First-principles data

- Fe$_2$(C$_2$O$_4$)(HPO$_4$)$_2$·2H$_2$O in P$\bar{1}$, No. 2, temperature: 300 K: r2SCAN+U+rVV10 frequency below which heat is carried in 100 nm grains (50%) 57 cm-1, frequency below which heat is carried in 100 nm grains (90%) 225 cm-1
- Au6In2Sn in C2/m, (010) surface, 8.0 Å film: HSE06 work function 4.6 eV
- BaIn$_2$Al$_2$ in I4/mmm, No. 139: r2SCAN states at the Fermi level per eV per atom of its element (Ba 5d) 0.16, states at the Fermi level per eV per atom of its element (In 5s) 0.064, states at the Fermi level per eV per atom of its element (In 5p) 0.14, states at the Fermi level per eV per atom of its element (Al 3p) 0.18
- W2IrRu in Cmmm: PBEsol density of states within about 0.2 eV of the Fermi level 0.758 states/eV per atom, mean Fermi velocity 5.571 10⁵ m/s, shear modulus (Hill average) 173.8 GPa, Young's modulus (Hill average) 447.3 GPa, Poisson's ratio (Hill average) 0.287, longitudinal speed of sound in a polycrystal 5.574 km/s
- Mo2C in Pbcn: PBE lattice constant a 4.750 Å, lattice constant b 6.059 Å, lattice constant c 5.221 Å; vs measured: a = 4.737, b = 6.032, c = 5.202 Å (powder XRD, on the paper's own axes)
- CoV$_2$S$_4$ in C2/m, No. 12: r2SCAN shear modulus 55.7 GPa, Young's modulus 136 GPa, Poisson ratio 0.22, density 4.24 g/cm³, hydrostatic bulk modulus 79.5 GPa, universal anisotropy index 0.32
- Fe2CoGaN in P4/mmm: r2SCAN energy of formation -0.1 eV/atom
- Tb$_4$MgIr in F$\bar{4}$3m, No. 216: r2SCAN energy of formation -0.5 eV/atom
- CaCuP in P6$_3$/mmc, No. 194, substitutional lanthanum impurity at the calcium site (La$_\text{Ca}$), Δμ at the growth limit of lowest defect ΔH$_f$: r2SCAN with HSE06 band edges formation energy with Fermi level at valence band top (charge +1) 0.57 eV, formation energy with Fermi level at valence band top (charge 0) 0.81 eV
- BaTaO$_3$ in Pm$\bar{3}$m, No. 221: r2SCAN net moment 0.0 μB/atom
- La$_5$O$_2$NS$_4$ in C2/m, No. 12, lanthanum monovacancy (V$_\text{La}$), Wyckoff 4i, x = 0.27, y = 0, z = 0.21, growth conditions giving the defect its lowest formation energy: r2SCAN with HSE06 band edges (remark: further charges may be stable) formation energy with Fermi level at valence band top (charge +1) 5.52 eV, formation energy with Fermi level at valence band top (charge -1) 6.36 eV, formation energy with Fermi level at valence band top (charge -3) 7.35 eV
- Ti$_2$AlC(0001)/YNiBi(110) stack: r2SCAN+rVV10 (remark: this method failed a lab check: work of separation) work of separation 3.09 J/m²
- Sr$_3$As$_4$ in Fdd2, No. 43, arsenic monovacancy (V$_\text{As}$), 16b site (0.09, 0.33, 0.48): r2SCAN+rVV10 with HSE06 band edges (remark: further charges may be stable) transition level above valence band (+1/0) 1.12 eV, transition level below conduction band (+1/0) 0.02 eV
- Hf$_2$BiP in P6$_3$/mmc, No. 194: r2SCAN interband ε2 (3 eV) 16, interband ε2 (5 eV) 9.1
- GdFeO3-type BiRhO$_3$: r2SCAN bulk over shear modulus 2.87, longitudinal sound speed 5.38 km/s, transverse sound speed 2.63 km/s, mean sound speed 2.95 km/s, Debye temperature 382 K, minimum lattice thermal conductivity 1.1 W/(m K)
- amorphous La53Al34Ta13 oxide: r2SCAN with HSE06's shift (remark: a learned potential made the glass) calculated Tauc gap 5.300 eV, refractive index at 633 nm 1.938
- PbSb2O6-type SrSb$_2$O$_6$, neutral oxygen monovacancy (V$_\text{O}$), μ_O at the O-rich limit: r2SCAN unrelaxed formation energy 4.37 eV, change of net moment 0.0 μB
- Y4PtAsTe2 in P2/m: r2SCAN+rVV10 plasma frequency 2.65 eV, rms Fermi velocity 3.56 ×10⁵ m/s, resistivity times mean free path 26.3 ×10⁻¹⁶ Ω m², lowest plasma frequency 2.28 eV, highest plasma frequency 2.97 eV, resistivity times mean free path along best axis 21.5 ×10⁻¹⁶ Ω m²
- alpha-Cs$_3$Sb$_2$Cl$_9$ in P321, No. 150, cell and ions relaxed in r2SCAN+rVV10: G₀W₀@r2SCAN, plus r2SCAN's shift by spin-orbit coupling calculated least direct gap 3.80 eV; vs measured: Cs3Sb2Cl9 (orthorhombic beta phase, Pnma): optical gap = 2.98 eV (UV-vis diffuse reflectance)
- Cr4ZrSe8 in P-3m1, no spin: vdW-DF2 density of states within about 0.4 eV of the Fermi level 1.305 states/eV per atom
- SrTh(PO$_4$)$_2$ in C2, No. 5: r2SCAN r2SCAN gap without the coupling 5.41 eV
- palladosilicide (Pd$_2$Si), Nb in dilute solid solution: r2SCAN (remark: it replaces Pd; with a chemical potential of -1.02 eV for the replaced atom) heat of solution from its element -0.21 eV
- Ca2VO4, (010) film, about 14 Å thick (on the ordered crystal's own axes), with Sr for the outermost Ca: HSE06 largest spin moment on one atom 0.854 μB
- NbIrSi in Pnma, No. 62, (210) surface, Si termination above Nb: r2SCAN work function 4.7 eV